First-principles data

Formula, Symmetry, System, Theory, Static k value, measured
AlYN2, "P3121, no. 152", -, HSE06, 17.5, -
TaLaBa2O6, "R-3, no. 148", "-3% biaxial strain in (0001), no Poisson relaxation", PBEsol, 53.8, "unstrained TaLaBa2O6 (phase not stated): static permittivity = 37.1 (ceramic, microwave frequency)"
Mn4Sr7O15, "P21/c, no. 14", -, r2SCAN+U and HSE06, 18.1, -
Zn2SiO4 phase II, -, under an applied pressure of 9 GPa, PBEsol, 11.2, "Zn2SiO4 (willemite, R-3) at ambient pressure: static permittivity = 6.6 (ceramic, at microwave frequency)"
rock-salt SrO, Fm-3m, -2.4% biaxial strain in the (110) plane, PBEsol, 18.0, "unstrained SrO (Fm-3m): static permittivity = 13.3 (273 K, dielectric measurement at 2 MHz)"
Sr2SbBr, "R-3m, no. 166", -, r2SCAN, 13.3, -
VCrO3, "R-3, no. 148", -, r2SCAN+U and HSE06, 12.9, -
BaLa2O4, Fd-3m, -, r2SCAN, 18.3, -
Sb2SeS2, "C2/m, no. 12", -, r2SCAN and r2SCAN+rVV10, 42.9, -
BiLiO3, "Pccn, no. 56", -, r2SCANh, 14.6, -
Cr2La2BaO7, "I4/mmm, no. 139", -, r2SCAN+U and HSE06, 20.8, -
BaSi2O5, "Pnma, no. 62", -, revPBE+D3, 8.3, "static permittivity = 6.7 (polycrystal, 92% dense, Hakki-Coleman resonator)"
PtCu2Y2Ba3O10, "C2/m, no. 12", -, r2SCAN and HSE06, 14.9, -
RbAcSe2, P63/mmc, -, PBEsol, 11.6, -
MnS2O8, "C2/m, no. 12", -, r2SCAN+U+rVV10 and HSE06, 7.0, -
Li2RbH3, "I4/mmm, no. 139", -, PBEsol, 9.3, -
Sn4C2O12P2, "P21/c, no. 14", -, r2SCAN, 13.4, -
beta-Zr2O9P2, -, -, r2SCAN, 11.0, -
MnAs2O6, P-31m, -, r2SCAN+U and HSE06, 11.1, -
Sr3Ba3As4P2, "P-62m, no. 189", -, r2SCAN and r2SCAN+rVV10, 12.1, -